| compound | conventional cell volume [Å³], lab-measured |
|---|---|
| Ce6Ni6P17 (I-43m, 58 atoms per cell, X-ray diffraction) | 1040 |
| Cs9Tl4O3 (I23, 64 atoms per cell, 298 K, diffraction) | 2390 |
| KCrS2 (CsCl2I type, R-3m, hexagonal axes, 12 atoms per cell) | 240 |
| NaTe3 (P-3c1, Z = 12) | 1550 |
| BaTiO3 (tetragonal perovskite, P4mm, 5 atoms per cell, polycrystal, XRD) | 64 |
| LuNiSb (F-43m, Z = 4, diffraction) | 240 |
| C2H3O (P-1, Z = 4, 298 K, diffraction) | 205 |
| CeH10C2Cl3O3 (P-1, Z = 2, 150 K, diffraction) | 468 |
| HgH4C6BrNO2 (C2/c, Z = 8, 293 K, diffraction) | 1530 |
| YCrO3 (orthorhombic perovskite, Pnma, 20 atoms per cell, 12 K, Pnma setting, neutron powder diffraction) | 217 |
| Mn2H2SO5 (Pnma, Z = 4, 293 K, diffraction) | 438 |
| Pt2Al3 (Ni2Al3 type, P-3m1, 5 atoms per cell) | 79 |
| Tb4NiMg (F-43m, 96 atoms per cell, X-ray diffraction) | 2530 |
| N2H6Cl2 (Pa-3, Z = 4) | 487 |
| Ca2Co12P7 (P-6, 21 atoms per cell, diffraction) | 256 |
| TlReO4 (scheelite, I41/a, 24 atoms per cell, above 123 C) | 442 |
| InAg3I6O18 (P-1, Z = 2, 296 K, diffraction) | 880 |
| Cs3TaO8 (K3CrO8 type, I-42m, Z = 2) | 455 |
| V3Sb (Cr3Si type (A15), Pm-3n, 8 atoms per cell) | 119 |
| Si (Fd-3m, 8 atoms per cell) | 160 |
| Pr2O3 (hexagonal, P-3m1, 5 atoms per cell) | 77 |
| Ba2Nb5O9 (P4/mmm, Z = 1, diffraction) | 213 |
| NiMn2O4 (Fd-3m, Z = 8) | 592 |
| RbPaO3 (Pm-3m, 5 atoms per cell) | 83 |
| Sr3Ag2 (R-3, hexagonal axes, 45 atoms per cell, diffraction) | 1600 |
| Er2Ge2O7 (Fd-3m, 88 atoms per cell, powder) | 964 |
| SrAgSb (P63/mmc, 6 atoms per cell, single crystal, powder XRD) | 168 |
| Tl2CuPbN6O12 (Fm-3, Z = 4, diffraction) | 1240 |
| NiMnO3 (ilmenite, R-3, hexagonal axes, Z = 6) | 283 |
| NaBH8O7 (P-1, 34 atoms per cell, diffraction) | 295 |
| C4H10PO5N (P-1, Z = 2, 293 K, diffraction) | 404 |
| GeFe2O4 (spinel, Fd-3m, 56 atoms per cell, natural brunogeierite) | 595 |